Calculated properties

TlAgCdTe2 (No. 119); r²SCAN+rVV10; enthalpy of formation -0.31 eV/atom
HfCr6Be6 (No. 71); r2SCAN meta-GGA; enthalpy of formation -0.01 eV/atom
BeZnS2 (P3m1); PET-OMAD-S (machine-learned potential); min. optical phonon freq. at Γ (imag. as negative) 111.1 cm^-1; Tr(κ_L)/3 at room temperature 32.07 W/(m K); κ_ph(300 K) perpendicular to the c axis 35.60 W/(m K); lattice thermal conductivity in the c direction at room temperature 24.99 W/(m K); mean κ_lat of the monoisotopic crystal at room temperature 34.82 W/(m K)
AlB2-type YB2 (P6/mmm); DFT (PBEsol); ab-plane electron-phonon resistivity at room temperature 12.20 μΩ cm; phonon-limited electrical resistivity ρ_c at room temperature 14.83 μΩ cm; electron-phonon mass enhancement parameter λ 0.382; electron MFP at room temperature 10.04 nm [measured: resistivity 39 μΩ cm (single crystal, in the basal plane, 293 K), resistivity 39 μΩ cm (300 K)]
hexagonal cesium magnesium chloride (No. 194), +1% biaxial strain in the (0001) plane; PBE0@PBE; computed energy gap 7.15 eV [measured: unstrained CsMgCl3 (P63/mmc): band gap 8.5 eV]
Au4PbSb3 (No. 44); r2SCAN meta-GGA; magnetization M 0.00 μ_B/atom
ZrNbCo2H6 (No. 38); r2SCAN meta-GGA; theoretical density 6.81 g/cm^3; formation energy ΔE_cp relative to the most competing phases 19 meV per atom; E_coh 3.84 eV/atom; density of states at the Fermi level 0.24 per eV per atom
Rb2CdZnP2 (Pmm2); r2SCAN meta-GGA; V/N 28.2 Å³/atom